Simulation summary

We ran r2SCAN+U ΔSCF, scaled to measurement on alpha-CaZn$_2$(PO$_4$)$_2$ and found that its estimated energy of the first Ce³⁺ 4f–5d absorption band is 3.91 eV. When Cs3Rb3Sr4Nb2O12 (C2/m) is calculated with r2SCAN+U ΔSCF, scaled to measurement, the estimated energy of the first Ce³⁺ 4f–5d absorption band is 2.16 eV. We ran r2SCAN+U ΔSCF, scaled to measurement on GdAsO$_3$ (Pnma, no. 62) and found that its estimated energy of the first Ce³⁺ 4f–5d absorption band is 2.86 eV. When tetragonal SrHfO3 (I4/mcm) is calculated with r2SCAN+U ΔSCF, scaled to measurement, the estimated energy of the first Ce³⁺ 4f–5d absorption band is 3.86 eV. When Sr3Lu4O9 (R3) (site: Sr1) is calculated with r2SCAN+U ΔSCF, scaled to measurement, the estimated energy of the first Ce³⁺ 4f–5d absorption band is 2.74 eV. We ran PBEsol ΔSCF, scaled to measurement on Na$_2$Li$_2$Sr$_2$CaSi$_2$N$_6$ (P1, no. 1) and found that its estimated energy of the first Ce³⁺ 4f–5d absorption band is 2.51 eV. When Gd6Al9SiO23N (C2) (site: Gd1) is calculated with PBEsol ΔSCF, scaled to measurement, the estimated energy of the first Ce³⁺ 4f–5d absorption band is 2.13 eV.